First-principles data

Formula, Space group, Method, Bulk modulus [GPa], experimental value
AlCuAgLu, F4̄3m, PET-OMat-S (machine-learned potential), 93, -
Ga₈Au₄SrSi, P4mm, r²SCAN, 83, -
Zr₄YN₆, Cmcm, r²SCAN, 217, -
SnGa₂ZnN₄, Pna2₁, r²SCAN, 174, -
TiZr₃As₄, P3m1, PET-OMAD-S (machine-learned potential), 121, -
TaCrMg₂O₆, P2₁/m, r2SCAN+U, 191, -
Au₉Mg₂, C2/m, r²SCAN, 135, -
Ta2CrRu5B2, P4/mbm, r²SCAN, 285, -
LaMg2Pt2, I4/mmm, r²SCAN, 92, -
3R-CaSi₂, -, r²SCAN, 67, -
CuHf₂Ge₄, Cmcm, r²SCAN, 127, -
AuIn₄Sb₅, Imm2, PET-OMAD-S (machine-learned potential), 44, -
Sn₁₅In₃₁MoSbTe₁₆, P1, r2SCAN+rVV10, 38, -
ZnHg₃Te₄, Pc, MACE-MPA-0 (machine-learned potential), 36, -
HgCd4Te5, R3m, Stillinger-Weber (force field), 43, -
AgMg₆Sc, P4/mmm, r²SCAN, 48, -
C₇H₈BNO₂, P2₁2₁2₁, r2SCAN+rVV10, 17, -
Ba2GeSiN4, I-4, GGA-PBEsol, 126, -
MgHg4Te5, I-4m2, r2SCAN+rVV10, 42, -
HfTa2N2, R-3m, r²SCAN, 287, -
SbAsSe₃, Pnma, r²SCAN, 22, -
LaYGaSi, Amm2, GGA-PBEsol, 71, -
Be₄CuLi, F4̄3m, r²SCAN, 105, -
Pt₂LaSrAs₂, P3̄m1, r²SCAN, 92, -
Fe7Ge, P4/mmm, r²SCAN, 155, -
TiSi2-type Al₂Ru, -, GGA-PBEsol, 180, -
TaV2Ni6Cd3, Cmmm, r²SCAN, 160, -
hexagonal HfB₂, -, revPBE, 242, "bulk modulus 282 GPa (powder, radial X-ray diffraction under pressure)"
ReNbTaB₄, Imm2, r²SCAN, 307, -
Nb₃TiN₄, Pm3̄m, r²SCAN, 319, -
Cu3Ga3SiSe8, P-4, r²SCAN, 58, -
HgCuAgGeSe₄, I4̄, r2SCAN+rVV10, 61, -